Calculated properties

ordered Sr0.5Ca0.5F (space group R-3m) was studied in r2SCAN, where its first moment of the normalized phonon density of states equals 184 cm-1, its Debye temp. (from avg. phonon frequency) equals 353 K, its largest frequency gap in the phonon band structure equals 0 cm-1, its zero-point energy correction equals 34.2 meV per atom and its heat capacity per unit mass at constant volume and 298 K equals 0.559 J g⁻¹ K⁻¹.

Within r2SCAN, Ca3RuO6 (space group R-3) (at 600 K) (remark: metallic, and in good metals electrons carry most of the heat; the lattice part leaves out scattering by electrons, so may be too high) is found to have a grain-interior phonon thermal conductivity parallel to a at 100 nm grain size of 2.8 W m⁻¹ K⁻¹, a lattice thermal conductivity along the b axis within a single 100 nm grain of 2.8 W m⁻¹ K⁻¹ and a lattice thermal conductivity κL of an individual 100 nm crystallite along the c axis of 2.3 W m⁻¹ K⁻¹.

BaLaO2 (space group I4_1/amd) was studied in r2SCAN, from the optical spectrum, where its intraband plasma frequency equals 4.70 eV.

Within PET-OMat-S (machine-learned potential), V(Al)^0 (site 1 of 2) in Al2TaNbO8 (space group C2) (24-atom cell, from the pure elements) is found to have an E_form of 11.44 eV.

a tetragonal BaCu2O2(100)/orthorhombic InGaN2(010) [wurtzite (10-10)] stack was studied in r2SCAN+rVV10 with HSE06 band edges, where its valence band offset Ev(BaCu2O2) − Ev(InGaN2) equals 0.35 eV and its conduction band offset Ec(BaCu2O2) − Ec(InGaN2) equals 1.34 eV.

Zr2AgAs4 (space group P-4m2) was studied in HSE06 (remark: without LO-TO splitting), where its ω_max(Γ) equals 234 cm-1.

Al5InGa2Sb4As4 (space group P1) was studied in SevenNet-l3i5+D3(BJ) (machine-learned potential), where its G_Hill equals 14.68 GPa, its Hill Young's modulus EH equals 40.64 GPa, its highest phonon frequency at q = 0 for the cell used in the calculation equals 375.5 cm-1, its ΔE_mix vs. Cm Al5Ga3Sb4As4 and Cm Al5In3Sb4As4 equals 2.543 meV per atom, its νH equals 0.384 and its estimated Vickers hardness (empirical correlation) equals 2.217 GPa.

Within r2SCAN, ScNbN2 (space group P63/mmc) is found to have an E_hull of 0.0 meV per atom, a cohesive energy of 6.88 eV/atom and a mass density of 6.38 g/cm3.

Within r2SCAN, CuAu-I Ga0.5Al0.5As is found to have a hole polaron coupling constant α of 0.22 and an electron polaron coupling constant α of 0.13.

Within r2SCAN+U, Fe6O7F5 (space group P1) is found to have an average Bader charge of Fe of 1.99 e, an average Bader charge of O of -1.15 e and an average Bader charge of F of -0.78 e.

Within r2SCAN shifted to the HSE06 gap, Pr2O2(CN2) (space group P-3m1) (remark: 4f levels left out) is found to have a direct absorption onset at α = 1 μm⁻¹ of 5.31 eV, a computed energy difference ΔE (absorption onset minus band gap) of 0.39 eV, a direct absorption onset at α = 10 μm⁻¹ of 5.70 eV, a direct-transition absorption coefficient α(589 nm) of 0.00 per μm and a photovoltaic efficiency limit of a 0.5 μm film from direct optical transitions of 0.0 %.

Ce on Bi's site in tetradymite (Bi2Te2S) (space group R-3m) was studied in r2SCAN+rVV10 with HSE06 band edges (remark: further charges may be stable), where its number of unpaired spins in charge state +1 equals 0.00 and its number of unpaired spins in charge state 0 equals 1.

Within PET-OMAD-S (machine-learned potential), KSrBiBr6 (space group P312) is found to have a wavenumber of the lowest-lying optical phonon at the Brillouin zone centre (negative if imaginary) of 18.68 cm-1.

RhGe deposited on GaN(10-10) was studied in r2SCAN with HSE06 band edges (remark: this method failed its lab check), where its electron injection barrier equals 0.77 eV and its hole injection barrier equals 2.39 eV.

ZnGa9Al2 (space group P4/mmm) was studied in r2SCAN, where its ρλ figure of merit along the worst transport axis equals 6.49 ×10⁻¹⁶ Ω m².

amorphous Ge–Si–As–Se (19 at.% Ge, 22 at.% Si, 29 at.% As and 30 at.% Se) was studied in r2SCAN+rVV10 (remark: a learned potential made the glass), where its ρ equals 4.24 g/cm3.

Within PET-OMat-S (machine-learned potential), ordered InP0.25Sb0.75 (space group I222) is found to have a volume of 26.5 Å^3/atom.

LaRu2AsN (space group Cmcm) was studied in r2SCAN, where its volume-normalized absorption cross section of a small nanosphere in water (400–700 nm) equals 14 μm²/μm³ and its volume-normalized absorption cross section of a small nanosphere in water (700–1350 nm) equals 5.5 μm²/μm³.

Within GAM, RuGa2 (space group I4/mmm) is found to have a G_Hill of 120.8 GPa, a Hill Young's modulus EH of 291.7 GPa, a c11 of 262.1 GPa, a c12 of 139.7 GPa, a c13 of 99.46 GPa and a c33 of 292.1 GPa.

Within r2SCAN, Ba3PbSn2O9 (space group P-3m1) is found to have a conduction-band effective mass of 0.13 m_e.

Within r2SCAN, ScNi (space group Pm-3m) is found to have a volume of 15.6 Å^3/atom. As measured, it has a volume of 15.94 Å³/atom (diffraction).

Tl2TeI6 (space group P21/c) was studied in HSE06, where its computed smallest direct band-gap energy Eg,dir equals 2.35 eV. In experiments on Tl2TeI6 (P21/c), the optical gap is 1.47 eV (optical).

Cu2CoO4 (space group Fd-3m) was studied in r2SCAN+U+rVV10, where its maximum local magnetic moment equals 2.27 Bohr magnetons, its magnetization equals 0.17 T, its magnitude of the spin polarization at the Fermi level equals 12 % and its energy of the lowest non-ferromagnetic order relative to the ferromagnetic state equals -110 meV per magnetic atom.

Within r2SCAN, V(Ga)^0 (site 1 of 7) in Ga7P3As2Sb2 (space group P1) (28-atom cell) is found to have a mean outward displacement of first-shell atoms from the defect site of -0.327 angstrom and a maximum host-atom displacement of 0.497 angstrom.

Within r2SCAN, CrNi14Pt (space group P4/mmm) is found to have a smallest nickel–nickel separation d_min of 2.45 angstrom, a first-neighbor distance r(Cr–Ni) of 2.50 angstrom and a first-neighbor distance r(Ni–Pt) of 2.50 angstrom.

Within r2SCAN, Li3CmSe3 (space group R-3) is found to have a Cm-site μ_spin magnitude (incl. SO coupling) of 6.58 Bohr magnetons.

Sr5Au5Zn2 (space group C2/m) was studied in r2SCAN, where its volume equals 27.3 Å^3/atom.

Within r2SCAN, Ca2Pd2Sn (space group C2/c) is found to have a mass density of 5.98 g/cm3, an E_hull (compound itself excluded from the hull) of -9 meV per atom, a cohesive energy of 3.94 eV/atom and a DOS at the Fermi level of 0.63 per eV per atom.

Within r2SCAN, ZnSnAsP (space group Cc) is found to have a computed smallest direct gap including spin–orbit coupling (SOC) of 0.71 eV.

(C5H5NBr)(BF4) (space group C2/c) was studied in r2SCAN, where its E_f equals -0.97 eV/atom.

La2Si3O9 (space group P6_3/m) (at 600 K) was studied in r2SCAN, where its 50% thermal conductivity accumulation frequency equals 65 cm-1 and its 90% thermal conductivity accumulation frequency equals 445 cm-1.

Within r2SCAN shifted to the HSE06 gap, Th2N2Po (space group I4/mmm) is found to have a no(589 nm) of 3.69 and a c-axis refractive index at 589 nm of 3.11.